Q: What does DFT-r2SCAN give for Al₄ZnNi in P4/mcc, no. 124?
A: The V/N is 14.7 Å^3/atom.

Q: What does DFT-r2SCAN give for MgKAs in P4/nmm, no. 129?
A: The V/N is 26.8 Å^3/atom.

In the lab, In2Ge2O7 (C2/m) shows a volume of 12.54 Å³/atom (diffraction).
Q: What does DFT-r2SCAN give for In2Ge2O7 in Fd-3m?
A: The V/N is 10.5 Å^3/atom.

Task: estimate the PET-OMAD-S+D3(BJ) (machine-learned potential) result for Al₂GaIn₃As₆ in P-4m2, no. 115.
Answer: V/N 24.6 Å^3/atom

Task: estimate the DFT-r2SCAN result for FeNi₂Se₄ in C2/m, no. 12.
Answer: V/N 17.9 Å^3/atom

Task: estimate the r2SCAN+rVV10 result for C₈H₈CuF₆N₄Sb in P-1, no. 2.
Answer: V/N 11.1 Å^3/atom

Q: What does DFT-r2SCAN give for PbV2O6 in Pbcn?
A: The V/N is 12.5 Å^3/atom.

Task: estimate the DFT-r2SCAN result for TcFr₄O₅ in I4, no. 79.
Answer: V/N 24.9 Å^3/atom

Task: estimate the DFT-r2SCAN result for InV2O5 in Cmcm.
Answer: V/N 12.1 Å^3/atom

Q: What does DFT (LDA) give for Fe4InGa in P-3m1 (2 + 2 superlattice)?
A: The V/N is 12.4 Å^3/atom.

Task: estimate the r2SCAN+rVV10 result for CsTaSb2 in I4/mcm.
Answer: V/N 38.2 Å^3/atom

Q: What does DFT-PBEsol give for Cu2GeS3 in Imm2?
A: The V/N is 18.0 Å^3/atom.

Task: estimate the MACE-MPA-0 (machine-learned potential) result for SnCaSc₂O₆ in R3, no. 146.
Answer: V/N 12.9 Å^3/atom

In experiments on BAsO4 (I-4), the volume is 11.26 Å³/atom (diffraction).
Task: estimate the DFT-r2SCAN result for cristobalite-type BAsO₄.
Answer: V/N 11.4 Å^3/atom

Task: estimate the DFT-r2SCAN result for Au₂TlRbI₄ in I222, no. 23.
Answer: V/N 40.8 Å^3/atom

Task: estimate the DFT-PBEsol result for NbLuO₄ in P2₁/c, no. 14.
Answer: V/N 12.6 Å^3/atom